DFT results

## MgLi2In (Fm-3m, cubic)
PBEsol results
lowest ω_opt(Γ) (< 0 if imaginary): 146.8 1/cm
mean coefficient of linear thermal expansion at T = 300 K: 31.18 ppm/°C
heat-capacity-weighted average of the mode Grüneisen parameters at 300 K: 1.516
CP(T = 300 K): 93.72 J/(mol K)
entropy (298.15 K): 119.40 J/(mol K)

## ordered Hf0.75Ti0.25N (P4/mmm, tetragonal)
PET-OMAD-S (machine-learned potential) results
lowest ω_opt(Γ) (< 0 if imaginary): 100.5 1/cm
mean coefficient of linear thermal expansion at T = 300 K: 7.409 ppm/°C
α⊥c(300 K): 8.174 ppm/°C
CTE ∥ c at 300 K: 5.878 ppm/°C
heat-capacity-weighted average of the mode Grüneisen parameters at 300 K: 1.870
CP(T = 300 K): 39.26 J/(mol K)

## PtAs2 (Pa-3, cubic)
PBEsol results
lowest ω_opt(Γ) (< 0 if imaginary): 100.8 1/cm
mean coefficient of linear thermal expansion at T = 300 K: 6.587 ppm/°C
heat-capacity-weighted average of the mode Grüneisen parameters at 300 K: 1.452
CP(T = 300 K): 69.84 J/(mol K)
entropy (298.15 K): 88.98 J/(mol K)

## Zr4CN3 (Pm-3m)
PET-OMAD-S (machine-learned potential) results
lowest ω_opt(Γ) (< 0 if imaginary): 198.0 1/cm
mean coefficient of linear thermal expansion at T = 300 K: 6.323 ppm/°C
heat-capacity-weighted average of the mode Grüneisen parameters at 300 K: 1.640
CP(T = 300 K): 156.40 J/(mol K)
entropy (298.15 K): 145.84 J/(mol K)

## In2AlP3 (Imm2)
PBEsol results
lowest ω_opt(Γ) (< 0 if imaginary): 66.76 1/cm
mean coefficient of linear thermal expansion at T = 300 K: 3.864 ppm/°C
heat-capacity-weighted average of the mode Grüneisen parameters at 300 K: 0.547
CP(T = 300 K): 132.12 J/(mol K)
entropy (298.15 K): 171.54 J/(mol K)

## alpha-Mg3Sb2, at a pressure of 2 GPa
PET-OMAD-S (machine-learned potential) results
lowest ω_opt(Γ) (< 0 if imaginary): 78.88 1/cm
mean coefficient of linear thermal expansion at T = 300 K: 19.58 ppm/°C
α⊥c(300 K): 13.73 ppm/°C
CTE ∥ c at 300 K: 31.28 ppm/°C
heat-capacity-weighted average of the mode Grüneisen parameters at 300 K: 1.875
CP(T = 300 K): 121.50 J/(mol K)
measured: Mg3Sb2 (P-3m1) at ambient pressure: linear thermal expansion coefficient = 22.3 10⁻⁶/K (polycrystal, 300 to 773 K, dilatometry), heat capacity = 124.6 J/(mol K) (298 K); Mg3Sb2 (trigonal, CaAl2Si2-type, P-3m1) at ambient pressure: linear thermal expansion coefficient = 18.8 10⁻⁶/K (in the basal plane, 299 to 770 K, multi-temperature synchrotron powder XRD), linear thermal expansion coefficient = 24.2 10⁻⁶/K (along c, 299 to 770 K, multi-temperature synchrotron powder XRD)

## NbAs (I4_1md, tetragonal), at a pressure of 2.5 GPa
PBEsol results
lowest ω_opt(Γ) (< 0 if imaginary): 152.5 1/cm
mean coefficient of linear thermal expansion at T = 300 K: 5.784 ppm/°C
heat-capacity-weighted average of the mode Grüneisen parameters at 300 K: 1.454
CP(T = 300 K): 45.72 J/(mol K)
entropy (298.15 K): 52.70 J/(mol K)
measured: NbAs (Weyl semimetal phase, I41md) at ambient pressure: heat capacity = 46.08 J/(mol K) (single crystal, 300 K, thermal relaxation calorimetry)

## HT-LiCoO2, at a pressure of 10 GPa
PBEsol results
lowest ω_opt(Γ) (< 0 if imaginary): 306.0 1/cm
mean coefficient of linear thermal expansion at T = 300 K: 8.118 ppm/°C
heat-capacity-weighted average of the mode Grüneisen parameters at 300 K: 1.267
CP(T = 300 K): 69.16 J/(mol K)
entropy (298.15 K): 47.40 J/(mol K)
measured: LiCoO2 (R-3m) at ambient pressure: linear thermal expansion coefficient = 13 10⁻⁶/K (polycrystal, 95% dense, 323 to 673 K, dilatometry), heat capacity = 71.56 J/(mol K) (298.15 K, adiabatic calorimetry), standard entropy = 52.44 J/(mol K) (298.15 K, adiabatic calorimetry)